crystal & space group & observed & theory & remark & result \\
\hline
Ni2PdF6 & P42/mnm & - & r2SCAN & - & bulk modulus 117 GPa \\
cubic boron monophosphide & - & bulk modulus = 175 GPa (polycrystal, 298 K) & LDA & - & bulk modulus 175 GPa \\
trigonal NbTaN & #156 & - & SevenNet-l3i5 (machine-learned potential) & - & shear modulus (Hill average) 87.22 GPa; Young's modulus (Hill average) 234.7 GPa; elastic constant C11 374.9 GPa; elastic constant C12 175.5 GPa; elastic constant C13 197.7 GPa; elastic constant C33 390.2 GPa \\
TiCoRhGe & F-43m & - & r2SCAN & - & density 8.72 g/cm³; energy above competing phases 34 meV/atom; cohesive energy 5.32 eV/atom; states at Fermi level 0.13 per eV per atom \\
Ti2VC3 & I4/mmm & - & PBEsol & - & lowest optical phonon at the zone centre (negative if imaginary) 258.6 cm⁻¹; resistivity from phonons at 300 K (in the basal plane) 34.14 μΩ cm; resistivity from phonons at 300 K (along c) 23.53 μΩ cm; electron-phonon coupling constant λ 0.609; electrons' mean free path at 300 K 4.570 nm \\
PbSbO2Br & Cmcm & PbSbO2Br (alloy, I4/mmm): band gap = 2.67 eV (UV/Vis diffuse reflectance) & r2SCANh & - & theoretical least direct gap 2.93 eV; density 7.31 g/cm³; energy above competing phases -42 meV/atom \\
tetragonal Cr3Li2Na2F12 & #86 & - & r2SCAN+U & the magnetic order is undecided & largest atomic moment 3.13 μB; magnetisation 0.55 T; lead of parallel spins over the best other order 0.0 meV per magnetic atom \\
K2Pt & Fm-3m & - & PBEsol & without LO-TO splitting & highest zone-center phonon frequency 119 cm-1 \\